Computed values

R-3c Al2O3 (0001)/P63/mmc MoTe2 (0001) / r²SCAN+rVV10 / W_sep 0.468 J/m² / minimum distance across the interface d_min 2.94 angstrom / interface dipole (ID) 0.278 eV
ZrSmF7 in P21/c, at 300 kelvin / r2SCAN meta-GGA / cutoff frequency for 50% of the phonon heat transport in 100 nm grains 42 cm-1 / cutoff frequency for 90% of the phonon heat transport in 100 nm grains 137 cm-1
P-31m Ta2N (0001)/P21/c La2SiO5 (010) / r²SCAN+rVV10 / minimum distance across the interface d_min 1.98 angstrom / interface dipole (ID) 2.32 eV
SnTi2Hf in Cmcm / r2SCAN meta-GGA / Ti spin moment magnitude (with SOC) 0.72 μB
Mg5Ag2Ga5 in C2/m / r2SCAN meta-GGA / hyperbolic bandwidth 0.00 eV / mean imaginary part of the interband dielectric function from 800 to 2500 nm 47
MoRb2Cl4Br2 in I4/mmm / HSE06 hybrid DFT / formation enthalpy -1.50 eV/atom
Mn2FeNbO6 in R3 / r²SCAN+U / electron effective mass mn* (density of states) 31 m₀ / effective DOS Nc (T = 300 K) 4.2e+21 per cm³ / ΔE to next CB (same spin) 0.00 eV / hole eff. mass 11 m₀ / density of states effective mass of holes 16 m₀ / effective density of states in the valence band at 300 K 1.6e+21 per cm³
Sc2O3 in R-3c / r2SCAN meta-GGA / ratio of bulk to shear moduli (K/G) 2.12 / longitudinal wave speed cL 8.87 km s⁻¹ / speed of sound (transverse waves) 4.77 km s⁻¹ / average elastic wave velocity vm 5.32 km s⁻¹ / θ_Debye 699 K / amorphous limit of the lattice thermal conductivity 2.0 W m⁻¹ K⁻¹ [measured: Sc2O3 (Ia-3): longitudinal speed of sound 8.8 km/s (at room temperature, by ultrasonic pulse-echo, on a polycrystal), transverse speed of sound 4.8 km/s (at room temperature, by ultrasonic pulse-echo, on a polycrystal)]
Y0.75In0.25TaO4 in P2/c, statistically disordered mixed crystal / HSE06 hybrid DFT / calculated band gap 5.56 eV
Ga2Au4Zr3 in C2/m / r2SCAN meta-GGA / formation enthalpy -0.62 eV/atom
BiMg2SrSb in P3m1 / r²SCAN+rVV10 / shear modulus of elasticity 27.9 GPa / elastic modulus 68.0 GPa / Poisson's ratio σ 0.22 / calculated density 5.03 g/cm3 / bulk modulus of elasticity 40.3 GPa / universal anisotropy index (5G_V/GR + KV/KR − 6) 0.18
GaNiMn6N2 in Fm-3m / r²SCAN+SOC / Mn orbital moment for magnetization along the a axis 0.005 μB / Ni orbital moment for magnetization along the a axis 0.061 μB / N orbital moment for magnetization along the a axis -0.002 μB
MoTa2 in I4/mmm, (110) face, 11.3 Å thin film / r²SCAN+SOC (remark: doubtful: it includes the strain energy of another functional's geometry) / surface energy γ 2.73 J/m²
VRu2Zn in Fm-3m / PET-OMat-S (machine-learned potential) / volume per atom 13.6 Å³/atom
Ga4ZnAs4S in R3m / r²SCAN+SOC (remark: The undoped crystal's own electrons and holes change the coefficient by 10 μV/K or more up to 10¹⁸ per cm³ at 900 K, and the second set's often at heavier doping and lower temperature too. Those values hang on the gap, and on giving electrons and holes the same relaxation time. r2SCAN usually makes a gap too narrow. HSE06 gives these bands a gap of 1.32 eV) / intrinsic carrier concentration at 600 K 8.1e+14 per cm³ / intrinsic carrier concentration at 900 K 3.9e+16 per cm³
Sc6YTe8 in Fm-3m / r²SCAN+rVV10 / intensity reflection coefficient at 450 nm 30 % / intensity reflection coefficient at 550 nm 26 % / intensity reflection coefficient at 633 nm 22 % / intensity reflection coefficient at 650 nm 21 %
CaPdPt2O6 in Cmmm / r2SCAN meta-GGA / average QTAIM charge of Ca 1.60 e / average QTAIM charge of Pd 0.95 e / average QTAIM charge of Pt 1.61 e / average QTAIM charge of O -0.96 e
Re2LiCsO8 in P-3m1 / r²SCAN shifted to the HSE06 gap / static refractive index n(0) 1.77 / ε∞ 3.12 / refractive index at 589 nm 1.80 / static electronic birefringence 0.011 / birefringence at 589 nm 0.012 / constringence 32
Zn3P2S8 in P-4n2, interstitial S / HSE06 hybrid DFT / E(0/2+) - E_VBM 0.55 eV / E_CBM - E(0/2+) 2.91 eV / E(2−/0) - E_VBM 2.74 eV / E_CBM - E(2−/0) 0.72 eV
Al2Pd5Ce in I4/mmm / r2SCAN meta-GGA / occupation n_3p per Al atom 2.2 / occupied Al 3p band center relative to the Fermi level -4.10 eV
PbMnO(BO3) in Pnma / r²SCAN+U / calculated density 6.40 g/cm3 / energy above the convex hull of competing phases -29 meV atom⁻¹
TcCs2BrCl5 in I4mm / r²SCAN+rVV10 / Néel point 12 K / mean-field estimate of the ordering temperature 18 K / Curie-Weiss temperature θCW -34 K / magnon bandwidth 4.5 meV / maximum spin wave speed c_max 3.4 km s⁻¹ / lowest spin-wave speed c_min 1.6 km s⁻¹
Sr2VO7P in Cm / HSE06 hybrid DFT / ε∞ 2.83 / optical refractive index 1.68 / birefringence δ 0.024 / sub-gap reflectivity R 0.065 / electronic part of the polarisability (αel) 15.5 Å³ per formula unit
Li4DyTm3S8 in R-3m / r2SCAN meta-GGA / ab-plane hole mass 2.1 m₀ / c-axis hole mass mh,c 0.46 m₀